When Ba4Ir3O10 (space group P21/c) is calculated with r2SCAN, the bulk/shear modulus ratio is 2.62, the v_l is 4.46 km s⁻¹, the transverse wave speed c_T is 2.24 km s⁻¹, the average speed of sound is 2.52 km s⁻¹, the Debye temperature is 304 K and the minimum lattice contribution to the thermal conductivity is 0.82 W/mK.
When Mn2FeGaN (space group C2/m) is calculated with r2SCAN (remark: metallic, and in good metals electrons carry most of the heat), the bulk/shear modulus ratio is 1.62, the v_l is 5.81 km s⁻¹, the transverse wave speed c_T is 3.38 km s⁻¹, the average speed of sound is 3.75 km s⁻¹, the Debye temperature is 488 K and the minimum lattice contribution to the thermal conductivity is 1.3 W/mK.
We ran r2SCAN on Sr2CaMoO6 (space group C2/m) and found that its bulk/shear modulus ratio is 2.38, its v_l is 6.32 km s⁻¹, its transverse wave speed c_T is 3.28 km s⁻¹, its average speed of sound is 3.67 km s⁻¹, its Debye temperature is 455 K and its minimum lattice contribution to the thermal conductivity is 1.2 W/mK.
We ran r2SCAN on Ca4GaSnN2 (space group Amm2, No. 38) (remark: metallic, and in good metals electrons carry most of the heat) and found that its bulk/shear modulus ratio is 1.44, its v_l is 5.26 km s⁻¹, its transverse wave speed c_T is 3.15 km s⁻¹, its average speed of sound is 3.49 km s⁻¹, its Debye temperature is 377 K and its minimum lattice contribution to the thermal conductivity is 0.85 W/mK.
We ran r2SCAN on CoIrPt6 (space group I4/mmm, No. 139) (remark: metallic, and in good metals electrons carry most of the heat) and found that its bulk/shear modulus ratio is 2.69, its v_l is 4.49 km s⁻¹, its transverse wave speed c_T is 2.24 km s⁻¹, its average speed of sound is 2.51 km s⁻¹, its Debye temperature is 305 K and its minimum lattice contribution to the thermal conductivity is 0.83 W/mK.
We ran r2SCAN on LaZrGe3 (space group P63/mmc, No. 194) (remark: metallic, and in good metals electrons carry most of the heat) and found that its bulk/shear modulus ratio is 1.56, its v_l is 5.11 km s⁻¹, its transverse wave speed c_T is 3.00 km s⁻¹, its average speed of sound is 3.33 km s⁻¹, its Debye temperature is 352 K and its minimum lattice contribution to the thermal conductivity is 0.78 W/mK.
When CsSb2F11 (space group P21/c) is calculated with r2SCAN, the bulk/shear modulus ratio is 1.74, the v_l is 2.11 km s⁻¹, the transverse wave speed c_T is 1.21 km s⁻¹, the average speed of sound is 1.34 km s⁻¹, the Debye temperature is 155 K and the minimum lattice contribution to the thermal conductivity is 0.38 W/mK.
When La4Rh2Ir (space group Fdd2, No. 43) is calculated with r2SCAN (remark: metallic, and in good metals electrons carry most of the heat), the bulk/shear modulus ratio is 3.54, the v_l is 3.19 km s⁻¹, the transverse wave speed c_T is 1.45 km s⁻¹, the average speed of sound is 1.63 km s⁻¹, the Debye temperature is 159 K and the minimum lattice contribution to the thermal conductivity is 0.36 W/mK.
When TiTaMnCo (space group P4mm, No. 99) is calculated with r2SCAN (remark: metallic, and in good metals electrons carry most of the heat), the bulk/shear modulus ratio is 2.18, the v_l is 5.62 km s⁻¹, the transverse wave speed c_T is 3.00 km s⁻¹, the average speed of sound is 3.35 km s⁻¹, the Debye temperature is 417 K and the minimum lattice contribution to the thermal conductivity is 1.1 W/mK.
When Pb3TiO5 (space group P21, No. 4) is calculated with r2SCAN, the bulk/shear modulus ratio is 1.11, the v_l is 2.68 km s⁻¹, the transverse wave speed c_T is 1.71 km s⁻¹, the average speed of sound is 1.88 km s⁻¹, the Debye temperature is 213 K and the minimum lattice contribution to the thermal conductivity is 0.49 W/mK.
We ran r2SCAN+rVV10 on MgPt3O8 (space group R-3m) (remark: metallic, and in good metals electrons carry most of the heat) and found that its bulk/shear modulus ratio is 1.86, its v_l is 4.05 km s⁻¹, its transverse wave speed c_T is 2.26 km s⁻¹, its average speed of sound is 2.52 km s⁻¹, its Debye temperature is 332 K and its minimum lattice contribution to the thermal conductivity is 0.93 W/mK.
We ran r2SCAN on Al3RhS6 (space group R-3, No. 148) and found that its bulk/shear modulus ratio is 1.61, its v_l is 6.70 km s⁻¹, its transverse wave speed c_T is 3.91 km s⁻¹, its average speed of sound is 4.34 km s⁻¹, its Debye temperature is 497 K and its minimum lattice contribution to the thermal conductivity is 1.2 W/mK.
When Na2Yb2B2TeO10 (space group P21/c, No. 14) is calculated with r2SCAN, the bulk/shear modulus ratio is 2.20, the v_l is 5.53 km s⁻¹, the transverse wave speed c_T is 2.94 km s⁻¹, the average speed of sound is 3.29 km s⁻¹, the Debye temperature is 431 K and the minimum lattice contribution to the thermal conductivity is 1.2 W/mK.
When LaMgPd2 (space group Pmmn) is calculated with r2SCAN (remark: metallic, and in good metals electrons carry most of the heat), the bulk/shear modulus ratio is 3.73, the v_l is 3.65 km s⁻¹, the transverse wave speed c_T is 1.62 km s⁻¹, the average speed of sound is 1.83 km s⁻¹, the Debye temperature is 195 K and the minimum lattice contribution to the thermal conductivity is 0.49 W/mK.
We ran r2SCAN on SiO2 (space group P21/c, No. 14) and found that its bulk/shear modulus ratio is 0.61, its v_l is 4.26 km s⁻¹, its transverse wave speed c_T is 3.06 km s⁻¹, its average speed of sound is 3.31 km s⁻¹, its Debye temperature is 406 K and its minimum lattice contribution to the thermal conductivity is 0.98 W/mK. Measurements on SiO2 (C2/c) find a mean speed of sound of 5.042 km/s (measured elastic constants). Measurements on SiO2 (amorphous) find a transverse speed of sound of 3.75 km/s (approximate) and a Debye temperature of 495 K (from elastic constants, from low-temperature elastic constants). Measurements on SiO2 (amorphous, fused quartz) find a longitudinal speed of sound of 5.96 km/s.
When ordered Hf0.75Zr0.25Sb0.5P0.5 (space group P3m1, No. 156) is calculated with r2SCAN (remark: metallic, and in good metals electrons carry most of the heat), the bulk/shear modulus ratio is 1.68, the v_l is 4.93 km s⁻¹, the transverse wave speed c_T is 2.84 km s⁻¹, the average speed of sound is 3.15 km s⁻¹, the Debye temperature is 342 K and the minimum lattice contribution to the thermal conductivity is 0.78 W/mK.